DD-RSH-CAM gives paratellurite (tellurium dioxide) ((001) in-plane biaxial strain of +1%) a calculated E_gap of 4.68 eV. Experiment gives unstrained TeO2 (P43212) a band gap of 3.69 eV (powder, 295 K, diffuse reflectance).

GW (G₀W₀@r2SCAN) predicts that K3As (potassium arsenide) in P63/mmc has a calculated E_gap of 0.99 eV.

DFT-HSE06 gives RbCu2TcBr8 in C2/m a calculated E_gap of 0.00 eV.

DFT-HSE06 predicts that Tl3NpSn2S6 in C2/m has a calculated E_gap of 0.00 eV.